Simulation summary

Crystal; Space group; measured; Method; Result
F7LaRh; P2_1/c, no. 14; -; r2SCAN meta-GGA; "pressure coefficient of the band gap dE_g/dP -19.9 meV/GPa; computed derivative of the band gap with respect to ln V 0.70 eV; computed direct band gap deformation potential ∂E_g,dir/∂ln V 0.72 eV; relative change in magnetic moment per unit volumetric strain, (dM/M)/(dV/V) 0.04; incompressibility K 35.2 GPa"
C6H6S6; P2_1/c, no. 14; -; r2SCAN+rVV10; "pressure coefficient of the band gap dE_g/dP -80.0 meV/GPa; computed derivative of the band gap with respect to ln V 1.12 eV; computed direct band gap deformation potential ∂E_g,dir/∂ln V 1.12 eV; incompressibility K 14.0 GPa"
GeNO2; Pm, no. 6; -; r2SCAN+rVV10; "pressure coefficient of the band gap dE_g/dP 98.8 meV/GPa; computed derivative of the band gap with respect to ln V -1.47 eV; computed direct band gap deformation potential ∂E_g,dir/∂ln V -1.48 eV; incompressibility K 14.9 GPa"
BaSi2O2N2; Pbcn; -; r2SCAN meta-GGA; "pressure coefficient of the band gap dE_g/dP 16.7 meV/GPa; computed derivative of the band gap with respect to ln V -1.71 eV; computed direct band gap deformation potential ∂E_g,dir/∂ln V -1.71 eV; incompressibility K 102 GPa"
C12H8N2NaO8P; P-1, no. 2; -; r2SCAN+rVV10; "pressure coefficient of the band gap dE_g/dP -38.3 meV/GPa; computed derivative of the band gap with respect to ln V 0.72 eV; computed direct band gap deformation potential ∂E_g,dir/∂ln V 0.59 eV; incompressibility K 18.8 GPa"
Cu2F8Ti; C2/m, no. 12; -; r2SCAN+rVV10; "pressure coefficient of the band gap dE_g/dP -51.6 meV/GPa; computed derivative of the band gap with respect to ln V 2.08 eV; computed direct band gap deformation potential ∂E_g,dir/∂ln V 2.20 eV; relative change in magnetic moment per unit volumetric strain, (dM/M)/(dV/V) 0.11; incompressibility K 40.3 GPa"
KNiPO4·H2O; Pmn2_1, no. 31; -; r2SCAN+U; "pressure coefficient of the band gap dE_g/dP 24.3 meV/GPa; computed derivative of the band gap with respect to ln V -1.39 eV; computed direct band gap deformation potential ∂E_g,dir/∂ln V -1.38 eV; relative change in magnetic moment per unit volumetric strain, (dM/M)/(dV/V) 0.00; incompressibility K 57.3 GPa"
MnO6SbSr2; I4/m, no. 87; -; r2SCAN+U; "pressure coefficient of the band gap dE_g/dP -25.1 meV/GPa; computed derivative of the band gap with respect to ln V 3.72 eV; computed direct band gap deformation potential ∂E_g,dir/∂ln V 2.93 eV; relative change in magnetic moment per unit volumetric strain, (dM/M)/(dV/V) 0.18; incompressibility K 148 GPa"
Br9Cs3Sb2; P-3m1, no. 164; bulk modulus 13.1 GPa (trigonal layered halide perovskite, powder, high-pressure synchrotron XRD); r2SCAN+rVV10; "pressure coefficient of the band gap dE_g/dP -124 meV/GPa; computed derivative of the band gap with respect to ln V 1.95 eV; computed direct band gap deformation potential ∂E_g,dir/∂ln V 1.95 eV; incompressibility K 15.7 GPa"
Ag2HgS2Se2Si; Fmm2, no. 42; -; r2SCAN meta-GGA; "pressure coefficient of the band gap dE_g/dP 28.2 meV/GPa; computed derivative of the band gap with respect to ln V -1.56 eV; computed direct band gap deformation potential ∂E_g,dir/∂ln V -1.99 eV; incompressibility K 55.3 GPa"
stranskiite (As2CuO8Zn2); -; -; r2SCAN meta-GGA; "pressure coefficient of the band gap dE_g/dP 8.2 meV/GPa; computed derivative of the band gap with respect to ln V -0.64 eV; computed direct band gap deformation potential ∂E_g,dir/∂ln V -0.89 eV; relative change in magnetic moment per unit volumetric strain, (dM/M)/(dV/V) 0.04; incompressibility K 78.1 GPa"
C20H18Fe3N4O18; P-1, no. 2; -; r2SCAN+rVV10; "pressure coefficient of the band gap dE_g/dP -30.6 meV/GPa; computed derivative of the band gap with respect to ln V 1.29 eV; computed direct band gap deformation potential ∂E_g,dir/∂ln V 1.28 eV; relative change in magnetic moment per unit volumetric strain, (dM/M)/(dV/V) -0.31; incompressibility K 42.2 GPa"